Simulation summary

r²SCAN predicts that LuMn4Si2 (lutetium manganese silicide) in P4_2/mnm, no. 136 has a site magnetic moment (max.) of 3.28 Bohr magnetons, a magnetization of 0.00 T, an abs(P(EF)) of 0.0 % and an energetic preference for ferromagnetism over the lowest-lying alternative ordering of -214 meV per magnetic atom. r²SCAN predicts that Li4TiTcO6 in C2/m has a site magnetic moment (max.) of 1.64 Bohr magnetons, a magnetization of 0.00 T and an energetic preference for ferromagnetism over the lowest-lying alternative ordering of -36.3 meV per magnetic atom. r2SCAN+U predicts that VOF2 in I4_1, no. 80 has a site magnetic moment (max.) of 0.78 Bohr magnetons, a magnetization of 0.16 T and an energetic preference for ferromagnetism over the lowest-lying alternative ordering of 4 meV per magnetic atom. Experimentally, NaFeO2 (R-3m) has a saturation moment per atom of 1.25 μB (in a saturating field, pulsed-field magnetization to 25 T). Experimentally, NaFeO2 (β, Pna21) has an ordered moment of 4.2 μB (for Fe, 290 K). r2SCANh gives α-NaFeO2 in R-3m, no. 166 a site magnetic moment (max.) of 4.03 Bohr magnetons, a magnetization of 1.39 T and an energetic preference for ferromagnetism over the lowest-lying alternative ordering of 17 meV per magnetic atom. r2SCAN+U predicts that Ra2BiCoO6 (radium bismuth cobalt oxide) in Cm, no. 8 (remark: the magnetic order is undecided) has a site magnetic moment (max.) of 2.84 Bohr magnetons, a magnetization of 0.00 T, an abs(P(EF)) of 0.0 % and an energetic preference for ferromagnetism over the lowest-lying alternative ordering of -15 meV per magnetic atom. r2SCAN+rVV10 gives TlVCl3 (thallium vanadium chloride) in Pnma, no. 62 a site magnetic moment (max.) of 2.35 Bohr magnetons, a magnetization of 0.00 T and an energetic preference for ferromagnetism over the lowest-lying alternative ordering of -155 meV per magnetic atom. In the lab, CrCl2 (distorted rutile, Pnnm) shows an ordered moment of 3.86 μB (for Cr). r2SCAN+U+rVV10 gives CrCl2 in Immm a site magnetic moment (max.) of 3.39 Bohr magnetons, a magnetization of 0.00 T and an energetic preference for ferromagnetism over the lowest-lying alternative ordering of -16 meV per magnetic atom. GGA-PBE gives LiCrP2S6 in P2/c a site magnetic moment (max.) of 2.55 Bohr magnetons, a magnetization of 0.00 T and an energetic preference for ferromagnetism over the lowest-lying alternative ordering of -57 meV per magnetic atom. r2SCAN+U gives Co5O8 (cobalt oxide) in Imm2, no. 44 a site magnetic moment (max.) of 2.45 Bohr magnetons, a magnetization of 0.00 T and an energetic preference for ferromagnetism over the lowest-lying alternative ordering of -15 meV per magnetic atom. r²SCAN gives CoNiBeSi in F-43m a site magnetic moment (max.) of 0.98 Bohr magnetons, a magnetization of 0.37 T, an abs(P(EF)) of 44 % and an energetic preference for ferromagnetism over the lowest-lying alternative ordering of 68 meV per magnetic atom. GGA-PBE predicts that NiWN2 (nickel tungsten nitride) in Cmcm, no. 63 has a site magnetic moment (max.) of 0.90 Bohr magnetons, a magnetization of 0.00 T, an abs(P(EF)) of 0.0 % and an energetic preference for ferromagnetism over the lowest-lying alternative ordering of -38 meV per magnetic atom. r2SCAN+U predicts that ScWO4 (scandium tungsten oxide) in Pnc2, no. 30 has a site magnetic moment (max.) of 0.39 Bohr magnetons, a magnetization of 0.00 T and an energetic preference for ferromagnetism over the lowest-lying alternative ordering of -5 meV per magnetic atom.